Calculations on Ca/AlN(000-1) with r²SCAN with HSE06 band edges (remark: this method failed its lab check) yield an n-type Schottky barrier of 2.05 eV and a p-type Schottky barrier of 3.56 eV.

Calculations on α-silver gallate (#166) with HSE06 yield a calculated E_g^dir of 3.42 eV and a calculated energy gap including spin-orbit interaction of 2.01 eV. When it is measured, the band gap is 2.5 eV (3-layer polytype, powder, diffuse reflectance). When AgGaO2 (Pna21) is measured, the band gap is 2.19 eV (powder).